PET-OMAD-S (machine-learned potential) predicts that tetragonal LaO₄V (space group I4₁/amd) has a lowest optical-branch frequency at the BZ center (negative for an imaginary mode) of 78.96 cm^-1.
PET-MAD-S 1.6 (machine-learned potential) predicts that Bi₂In₃P (space group P3m1) (remark: metallic, and in good metals electrons carry most of the heat; the lattice part leaves out scattering by electrons, so may be too high) has a lowest optical-branch frequency at the BZ center (negative for an imaginary mode) of 25.74 cm^-1, a mean κ_lat (T = 300 K) of 3.796 W m⁻¹ K⁻¹, an in-plane (⊥ c) lattice thermal conductivity at 300 K of 4.012 W m⁻¹ K⁻¹, a c-axis phonon thermal conductivity κ_ph at T = 300 K of 3.366 W m⁻¹ K⁻¹ and an orientation-averaged phonon thermal conductivity at 300 K for isotopically pure material of 3.798 W m⁻¹ K⁻¹.
PBEsol gives Al₂In₆O (space group Fm3̄m) a lowest optical-branch frequency at the BZ center (negative for an imaginary mode) of -41.18 cm^-1.
HSE06 gives Hf₂Rh (space group P3̄m1) a lowest optical-branch frequency at the BZ center (negative for an imaginary mode) of 92.05 cm^-1.
PBEsol gives CuO (space group F4̄3m) (uniaxial strain ∥ [110]: +1.2%) a lowest optical-branch frequency at the BZ center (negative for an imaginary mode) of 322.4 cm^-1.
r2SCAN predicts that HfN₂Zn (space group I4̄2d) (+0.8% biaxial strain parallel to (001)) has a lowest optical-branch frequency at the BZ center (negative for an imaginary mode) of 139.3 cm^-1, a ⟨ε_∞⟩ of 6.250, a mean long-wavelength refractive index of 2.500 and a double refraction (n_e − n_o) of 0.040.
LDA predicts that CdS₄Sn₃ (space group P4/mmm) (fixed CdSn₃Se₄ cell) has a lowest optical-branch frequency at the BZ center (negative for an imaginary mode) of -106.6 cm^-1.
r2SCAN gives AlB₂GaO₇Sr (space group R3) (+1.5% biaxial strain parallel to (0001)) a lowest optical-branch frequency at the BZ center (negative for an imaginary mode) of 27.00 cm^-1.
PBEsol gives rock-salt CTi (uniaxial strain ∥ [110]: +1%) a lowest optical-branch frequency at the BZ center (negative for an imaginary mode) of 524.6 cm^-1.
PBEsol gives TaGe2 (space group P6422) (on the lattice of TaSi2) a lowest optical-branch frequency at the BZ center (negative for an imaginary mode) of 85.77 cm^-1.
PET-MAD-S 1.6 (machine-learned potential) gives SrV2PdS8 (space group P-3) a lowest optical-branch frequency at the BZ center (negative for an imaginary mode) of 42.95 cm^-1.
Experimentally, Ca2O4Si (Pnma) has a refractive index of 1.642 (powder, at 589 nm, least principal value, petrographic microscope). r²SCAN+D3(BJ)-ATM gives γ-Ca₂O₄Si (space group Pnma) a lowest optical-branch frequency at the BZ center (negative for an imaginary mode) of 74.47 cm^-1, a ⟨ε_∞⟩ of 2.829 and a mean long-wavelength refractive index of 1.682.
PBEsol predicts that Ti4PtCu (space group P4/mmm) has a lowest optical-branch frequency at the BZ center (negative for an imaginary mode) of 94.60 cm^-1.
PET-OMAD-S (machine-learned potential) gives HfN₄Nb₂Ta (space group Pmm2) a lowest optical-branch frequency at the BZ center (negative for an imaginary mode) of 139.4 cm^-1.
HSE06 predicts that MgSiZr (space group P6̄m2) has a lowest optical-branch frequency at the BZ center (negative for an imaginary mode) of 63.04 cm^-1.
PET-OMat-S (machine-learned potential) predicts that AlGaS₄Sr (space group P4/nbm) has a lowest optical-branch frequency at the BZ center (negative for an imaginary mode) of 55.23 cm^-1.